Computed values

## TlIn4I5 (space group R-3m, #166)
HSE06 hybrid DFT results
calculated band gap: 1.68 eV

## PbNb2O6 (space group C2/c)
DD-r2SCANH with spin-orbit coupling results
calculated band gap: 4.34 eV

## CaFe4O6 (space group Cmcm, #63)
HSE06 hybrid DFT results
calculated band gap: 1.47 eV

## Bi4V2O11 (space group P1, #1)
HSE06 hybrid DFT results
calculated band gap: 4.09 eV

## C20H18N2O6 (space group P-1, #2)
HSE06 hybrid DFT results
calculated band gap: 0.73 eV

## BaCaRu2O6 (space group Pmn21, #31), 2.5 GPa
r2SCAN meta-GGA results
calculated band gap: 0.00 eV

## ScHf2Cu4Ge4 (space group Immm, #71)
r2SCAN meta-GGA results
calculated band gap: 0.00 eV

## CsMoTeO6(11-20) surface (space group P312, #149), d_slab = 5.4 Å
HSE06 hybrid DFT results
remark: doubtful: the cells may differ in a second way, such as a distortion that only some of them made, so their differences needn't come from the stated change
calculated band gap: 0.82 eV

## LaY2Ge4 (space group Immm, #71)
r2SCAN meta-GGA results
calculated band gap: 0.00 eV

## TbPS4 (space group I41/acd, #142)
HSE06 hybrid DFT results
remark: 4f levels left out
calculated band gap: 3.22 eV

## CdZnP4 (space group Pc, #7)
HSEsol results
calculated band gap: 2.07 eV

## C8H11Cl2O2PPd (space group P-1, #2)
r2SCAN+rVV10 results
calculated band gap: 2.60 eV

## CsLiRu2O8 (space group C2/m, #12)
HSE06 hybrid DFT results
calculated band gap: 1.12 eV

## C9H9NO2 (space group P-1, #2), biaxial ε∥ = +1.2%, (001) plane
r2SCAN+D3(BJ) results
calculated band gap: 3.15 eV

## SrMg3SnN4 (space group Cm, #8), +2.25% equibiaxial strain in (001), other strain components zero
WC results
calculated band gap: 0.93 eV

## CaZnSnO4 (space group Imma, #74)
HSE06 hybrid DFT results
calculated band gap: 3.37 eV

## BaMoS3 (space group P21/m, #11)
r2SCAN meta-GGA results
calculated band gap: 0.67 eV

## 1T-SiS2 (space group P-3m1, #164)
HSE06 hybrid DFT results
calculated band gap: 2.25 eV

## SrCeN2 (space group R-3m, #166)
HSE06 hybrid DFT results
calculated band gap: 2.06 eV

## Ca2YBiO6 (space group R3, #146)
r2SCAN meta-GGA results
calculated band gap: 2.76 eV

## baddeleyite (ZrO2), ε_[010] = -2.4%, uniaxial
PBEsol0 results
calculated band gap: 6.08 eV
observed: unstrained ZrO2 (P21/c): band gap = 5.5 eV

## zinc-blende ZnO
HSE06 hybrid DFT results
calculated band gap: 2.38 eV
observed: band gap = 3.27 eV (zinc blende)

## K2Hg3F8 (space group C2/m)
HSE06 hybrid DFT results
calculated band gap: 3.76 eV

## Cd2SiS4 (space group I-42m), +3% uniaxial strain along [100]
WC results
calculated band gap: 1.86 eV

## MgSc2CSn (space group P4/mmm)
WC results
calculated band gap: 0.00 eV

## pseudowollastonite-type SrSiO3, +1.6% equibiaxial strain in (100), other strain components zero
DFT-LDA results
calculated band gap: 4.39 eV

## Mn3Sn (space group Fm-3m, #225), ε_[001] = -1.5%, uniaxial
HSE06 hybrid DFT results
remark: not the ground state
calculated band gap: 0.00 eV
observed: unstrained Mn3Sn (P63/mmc): band gap = 0 eV (a metal, no gap)

## Co2PaOsO8 (space group Cmmm, #65)
HSE06 hybrid DFT results
calculated band gap: 1.11 eV

## Mg3V2O8 (space group Cmce, #64)
r2SCAN0 results
calculated band gap: 6.23 eV
observed: optical gap = 3.85 eV (fundamental absorption boundary, optical absorption)

## SrPbF6 (space group P312, #149), at the lattice parameters of SrSnF6
HSE06 hybrid DFT results
calculated band gap: 5.90 eV

## Y7Ga2Te2 (space group Imm2, #44)
r2SCAN+rVV10 results
calculated band gap: 0.00 eV

## TaO (space group Pm-3m)
r2SCAN+rVV10 results
calculated band gap: 0.00 eV